{"compound": "pyrochlore Ru2Lu2O7", "method": "r²SCAN", "remark": "the magnetic order is undecided", "total magnetic moment per atom [μ_B/atom]": 0.00}
{"compound": "BeInF3", "space_group": "Pca21", "method": "r2SCAN+rVV10", "total magnetic moment per atom [μ_B/atom]": 0.00}
{"compound": "Lu2PBr2", "space_group": "P-3m1", "method": "r2SCAN+rVV10", "total magnetic moment per atom [μ_B/atom]": 0.00}
{"compound": "AuLuS2", "space_group": "R-3m", "method": "PBE", "total magnetic moment per atom [μ_B/atom]": 0.00}
{"compound": "CdAgI3", "space_group": "Cc", "method": "PBEsol", "total magnetic moment per atom [μ_B/atom]": 0.00}
{"compound": "Cs4K2O6", "space_group": "Immm", "method": "r²SCAN", "total magnetic moment per atom [μ_B/atom]": 0.00}
{"compound": "AlZnAsSe", "space_group": "R3m", "method": "HSE06", "total magnetic moment per atom [μ_B/atom]": 0.00}
{"compound": "UCe2O6", "space_group": "Immm", "method": "r2SCAN+U", "remark": "the magnetic order is undecided", "total magnetic moment per atom [μ_B/atom]": 0.22}
{"compound": "Li3AuS2", "space_group": "Ibam", "method": "r²SCAN", "total magnetic moment per atom [μ_B/atom]": 0.00}
{"compound": "Fe3RhN", "space_group": "Pm-3m", "system": "+1.6% biaxial strain in the (111) plane", "method": "r²SCAN", "total magnetic moment per atom [μ_B/atom]": 1.94, "experiment": "unstrained Fe3RhN (Pm-3m): saturation moment per atom = 1.66 μB (powder, saturation magnetisation)"}
{"compound": "BaPt2Cd2", "space_group": "I4/mmm", "method": "r²SCAN", "total magnetic moment per atom [μ_B/atom]": 0.00}
{"compound": "ZnSr2F6", "space_group": "R-3", "method": "r²SCAN", "total magnetic moment per atom [μ_B/atom]": 0.00}
{"compound": "PbBa2", "space_group": "Pnma", "method": "r²SCAN", "total magnetic moment per atom [μ_B/atom]": 0.00}
{"compound": "FeB", "space_group": "Cmcm", "method": "PBE", "total magnetic moment per atom [μ_B/atom]": 0.00, "experiment": "FeB (Pnma): saturation moment per atom = 0.56 μB (extrapolated to 0 K)"}
{"compound": "IrAg2Br6", "space_group": "P-31m", "method": "vdW-DF3-opt2", "total magnetic moment per atom [μ_B/atom]": 0.00}
{"compound": "YbMgSi", "space_group": "Pnma", "method": "r²SCAN", "total magnetic moment per atom [μ_B/atom]": 0.00}
{"compound": "In2Ge2O7", "space_group": "Fd-3m", "method": "r²SCAN", "total magnetic moment per atom [μ_B/atom]": 0.00}
{"compound": "Mn2LiOF3", "space_group": "I4mm", "method": "r2SCAN+U", "total magnetic moment per atom [μ_B/atom]": 0.00}
{"compound": "WS2", "space_group": "P31m", "method": "PBE", "total magnetic moment per atom [μ_B/atom]": 0.00}
{"compound": "Mn2GeO6", "space_group": "P21", "method": "r²SCAN", "total magnetic moment per atom [μ_B/atom]": 0.00}
{"compound": "GaZnCa", "space_group": "P63/mmc", "method": "PBEsol", "total magnetic moment per atom [μ_B/atom]": 0.00}
{"compound": "Sr2CoO3F", "space_group": "C2221", "method": "r²SCAN", "total magnetic moment per atom [μ_B/atom]": 0.00}
{"compound": "RhZrGe", "space_group": "P-62m", "method": "r²SCAN", "total magnetic moment per atom [μ_B/atom]": 0.00}
{"compound": "HfTh2ZnP2N8", "space_group": "P1", "method": "r²SCAN", "total magnetic moment per atom [μ_B/atom]": 0.00}